First-principles data

crystal & symmetry & theory & remark & linear CTE α$_{avg}$ (300 K) [ppm/K] & average Grüneisen parameter at 300 K & Cp (300 K) [J/(mol K)] & entropy S at T = 298.15 K [J/(mol K)] & experiment \\
\hline
rock salt potassium bromide (KBr) & - & PET-OMAD-S (machine-learned potential) & - & 42.61 & 1.645 & 52.18 & 97.82 & linear thermal expansion coefficient 40.3 10⁻⁶/K, Grüneisen parameter 1.45, heat capacity 52.3 J/(mol K) (300 K), standard entropy 95.94 J/(mol K) (single crystal, 298.15 K, adiabatic calorimetry) \\
Sc$_{4}$Ag$_{3}$Rh & Im-3m & PBEsol & - & 14.88 & 2.141 & 201.44 & 321.52 & - \\
B1 calcium sulfide (CaS) & - & PBEsol & - & 13.49 & 1.464 & 46.78 & 55.64 & linear thermal expansion coefficient 17 10⁻⁶/K (rock salt, 298 K), heat capacity 47.4 J/(mol K) (single crystal, 298 K), standard entropy 13.5 cal/(mol K) (crystalline solid, 298.15 K, low-temperature calorimetry) \\
ScTiN$_{2}$ & P4/mmm & PET-OMAD-S (machine-learned potential) & - & 6.644 & 1.545 & 73.56 & 56.56 & - \\
rock salt hafnium nitride (HfN) & Fm-3m & PET-OMAD-S (machine-learned potential) & - & 5.451 & 1.510 & 39.40 & 44.50 & linear thermal expansion coefficient 6.9 10⁻⁶/K (cubic B1, 273 to 1273 K), heat capacity 39.4 J/(mol K) (298.15 K), standard entropy 45 J/(mol K) (298 K) \\
body-centered cubic niobium (Nb) & - & PET-OMAD-S (machine-learned potential) & - & 8.255 & 1.606 & 24.30 & 37.33 & linear thermal expansion coefficient 7.1 10⁻⁶/K (295 K), Grüneisen parameter 1.68 (at normal volume (V/V0 = 1)), heat capacity 24.6 J/(mol K) (298.15 K, evaluated compilation), standard entropy 36.5 J/(mol K) (bcc, 298 K, uncertain) \\
LuZr$_{2}$B$_{6}$ & R-3m & PET-OMAD-S (machine-learned potential) & - & 10.58 & 2.635 & 156.69 & 129.96 & - \\
ordered BaMg$_{2}$Sb$_{0.5}$As$_{1.5}$ & Cm & PBEsol & - & 12.89 & 1.257 & 119.80 & 179.10 & - \\
ordered Cd$_{0.5}$Hg$_{0.5}$S & P-4m2 & PET-OMAD-S (machine-learned potential) & - & 3.420 & 0.393 & 46.74 & 80.58 & - \\
Na & Im-3m & PBEsol & doubtful & 54.88 & 1.168 & 26.28 & 48.31 & linear thermal expansion coefficient 72 10⁻⁶/K (bcc, 298 K), Grüneisen parameter 1.25 (293 K, from expansion), heat capacity 28.24 J/(mol K) (bcc, 298 K), standard entropy 51.3 J/(mol K) (298.15 K, evaluated compilation) \\
rock salt titanium carbide (TiC) & Fm-3m & PET-OMAD-S (machine-learned potential) & - & 4.186 & 1.188 & 35.02 & 25.94 & linear thermal expansion coefficient 7.4 10⁻⁶/K (fcc), heat capacity 33.81 J/(mol K) (298 K), standard entropy 24.23 J/(mol K) (298 K) \\
Ti$_{3}$Ru$_{2}$Os & P-3m1 & PET-OMAD-S (machine-learned potential) & - & 7.421 & 1.794 & 138.66 & 164.70 & - \\
NiOs$_{3}$Al$_{4}$ & Im-3m & PET-OMAD-S (machine-learned potential) & - & 7.779 & 1.802 & 179.20 & 209.52 & - \\
B2 CoGa & - & PBE & - & 13.37 & 2.161 & 48.72 & 61.18 & - \\
W & Im-3m & PBEsol & - & 4.390 & 1.692 & 24.18 & 33.04 & linear thermal expansion coefficient 4.59 10⁻⁶/K (bcc), Grüneisen parameter 1.62 (bcc, 298 K, from expansion, compressibility and heat capacity), heat capacity 24.6 J/(mol K) (bcc, 293 K), standard entropy 32.6 J/(mol K) (298.15 K, evaluated compilation) \\
antifluorite lithium telluride (Li2Te) & Fm-3m & PBEsol & - & 23.71 & 1.165 & 68.91 & 89.31 & - \\